Simulation summary

Co2FeGa (P4/mmm) was studied in r2SCAN, where its total magnetic moment per atom equals 1.3 μB/atom. In the lab, Co2FeGa (Fm-3m) shows a saturation moment per atom of 1.292 μB.

Within HSE06, Al8CoFeHf2 (I4/mmm) is found to have a total magnetic moment per atom of 0.1 μB/atom.

CdLi2GeO4 (I-42m) was studied in r2SCAN, where its total magnetic moment per atom equals 0.0 μB/atom.

Within PBEsol, InMnGaH6 (P312) is found to have a total magnetic moment per atom of 0.1 μB/atom.

Within SOGGA11, dicobalt boride (Co2B) (I4/mcm) (ε = +1% along [110], all other strain components zero) is found to have a total magnetic moment per atom of 0.7 μB/atom. Experiment gives unstrained Co2B (I4/mcm) a saturation moment per atom of 0.507 μB (printed per 3d atom).

Pd3CoHf2Ge3 (Amm2) (constrained to the Ti2CoPd3Ge3 lattice) was studied in HSE06, where its total magnetic moment per atom equals 0.2 μB/atom.

Within r2SCAN50, FeLuSr2O6 (Fm-3m) is found to have a total magnetic moment per atom of 0.3 μB/atom.

BaCo2NbN3 (Pmc21) was studied in r2SCAN (remark: the magnetic order is undecided), where its total magnetic moment per atom equals 0.4 μB/atom.

Pb2Sc3N2 (R-3m) was studied in r2SCAN+rVV10, where its total magnetic moment per atom equals 0.1 μB/atom.

titanium(III) oxide (Ti2O3) (Cm) was studied in r2SCAN+U, where its total magnetic moment per atom equals 0.0 μB/atom.

Within r2SCAN, Ir3Co (P-6m2) is found to have a total magnetic moment per atom of 0.0 μB/atom.

Bi2EuCa2 (P-3m1) was studied in r2SCAN+rVV10, where its total magnetic moment per atom equals 0.0 μB/atom.

CoIrV6 (I4/mmm) was studied in r2SCAN, where its total magnetic moment per atom equals 0.2 μB/atom.

Within r2SCAN, NbBa2OS3 (Immm) is found to have a total magnetic moment per atom of 0.0 μB/atom.

Within r2SCAN+U, Cu3Ca2Ra2Tl2O10 (Imm2) is found to have a total magnetic moment per atom of 0.0 μB/atom.

Within r2SCAN+rVV10, Nb5Te8 (C2/m) is found to have a total magnetic moment per atom of 0.0 μB/atom.

Within HSE06, CaAlSnN3 (Pmn21) is found to have a total magnetic moment per atom of 0.0 μB/atom.

Cr2W3V2 (R-3m) was studied in r2SCAN, where its total magnetic moment per atom equals 0.0 μB/atom.

CoZrSc2 (Pnma) was studied in PBEsol, where its total magnetic moment per atom equals 0.0 μB/atom.

Within r2SCAN, AlPtCoSc (F-43m) is found to have a total magnetic moment per atom of 0.0 μB/atom.

Within PBEsol+SOC, Ni2CoSc3 (P4/mmm) is found to have a total magnetic moment per atom of 0.0 μB/atom.

HfPaSe4 (C2/m) was studied in r2SCAN+rVV10, where its total magnetic moment per atom equals 0.0 μB/atom.

Fe5Rh (Cmmm) was studied in r2SCAN, where its total magnetic moment per atom equals 2.5 μB/atom.

perovskite bismuth indate (Pna2_1) was studied in r2SCANh, where its total magnetic moment per atom equals 0.0 μB/atom.

VHgTl2Cl6 (I4/m) was studied in r2SCAN+U+rVV10, where its total magnetic moment per atom equals 0.3 μB/atom.

Within PBEsol, Fe3PdNi12 (P4/mmm) is found to have a total magnetic moment per atom of 1.0 μB/atom.

La23TcO47F (Pm) was studied in r2SCAN, where its total magnetic moment per atom equals 0.1 μB/atom.

Ru3MgLa2Sr2O12 (P2_1/c) was studied in r2SCAN, where its total magnetic moment per atom equals 0.3 μB/atom.

Within r2SCAN, Ru4BeSi2 (Pnma) is found to have a total magnetic moment per atom of 0.0 μB/atom.

Pt6Rh2CoSc3 (C2/m) (-3.6% (001) biaxial strain) was studied in LDA, where its total magnetic moment per atom equals 0.1 μB/atom.

MoMgLiF6 (P-31c) was studied in r2SCAN+U, where its total magnetic moment per atom equals 0.0 μB/atom.

Within r2SCAN+rVV10, ThNi3 (R-3m) is found to have a total magnetic moment per atom of 0.0 μB/atom.